Ta4Pb3O13 in R3m, rhombohedral, element: Pb by PBEsol, harmonic -> PBEsol frequency of the lowest zone-center optical mode (imaginary given as negative) 33 cm⁻¹, PBEsol maximum zone-center phonon frequency without the nonanalytic term 876 cm⁻¹, PBEsol-calculated frequency of the lowest-lying cell-doubling phonon (negative for an unstable mode) 33 cm⁻¹, most negative imaginary-mode wavenumber calculated with the PBEsol functional (0 if none) 0 cm⁻¹, ω_max (PBEsol phonons) 884 cm⁻¹, PBEsol mean phonon frequency ⟨ω⟩ 315 cm⁻¹
zircon-type VScO4 in I4_1/amd, tetragonal by PBEsol, harmonic -> PBEsol frequency of the lowest zone-center optical mode (imaginary given as negative) 99 cm⁻¹, PBEsol maximum zone-center phonon frequency without the nonanalytic term 923 cm⁻¹, PBEsol-calculated frequency of the lowest-lying cell-doubling phonon (negative for an unstable mode) 79 cm⁻¹, most negative imaginary-mode wavenumber calculated with the PBEsol functional (0 if none) 0 cm⁻¹, ω_max (PBEsol phonons) 969 cm⁻¹, PBEsol mean phonon frequency ⟨ω⟩ 392 cm⁻¹; vs observed: highest zone-centre phonon = 914.2 cm⁻¹ (powder, Raman)
AuNaTe in Cmcm, orthorhombic by PBEsol, harmonic -> PBEsol frequency of the lowest zone-center optical mode (imaginary given as negative) -27 cm⁻¹, PBEsol maximum zone-center phonon frequency without the nonanalytic term 192 cm⁻¹, PBEsol-calculated frequency of the lowest-lying cell-doubling phonon (negative for an unstable mode) -32 cm⁻¹, most negative imaginary-mode wavenumber calculated with the PBEsol functional (0 if none) -32 cm⁻¹, ω_max (PBEsol phonons) 198 cm⁻¹
AlCu in Pm-3m, cubic by PBEsol, harmonic -> PBEsol frequency of the lowest zone-center optical mode (imaginary given as negative) 254 cm⁻¹, PBEsol maximum zone-center phonon frequency without the nonanalytic term 254 cm⁻¹, PBEsol-calculated frequency of the lowest-lying cell-doubling phonon (negative for an unstable mode) -56 cm⁻¹, most negative imaginary-mode wavenumber calculated with the PBEsol functional (0 if none) -56 cm⁻¹, ω_max (PBEsol phonons) 328 cm⁻¹
SmCo2P2 in I4/mmm by PBEsol, harmonic -> PBEsol frequency of the lowest zone-center optical mode (imaginary given as negative) 153 cm⁻¹, PBEsol maximum zone-center phonon frequency without the nonanalytic term 376 cm⁻¹, PBEsol-calculated frequency of the lowest-lying cell-doubling phonon (negative for an unstable mode) 108 cm⁻¹, most negative imaginary-mode wavenumber calculated with the PBEsol functional (0 if none) 0 cm⁻¹, ω_max (PBEsol phonons) 402 cm⁻¹, PBEsol mean phonon frequency ⟨ω⟩ 240 cm⁻¹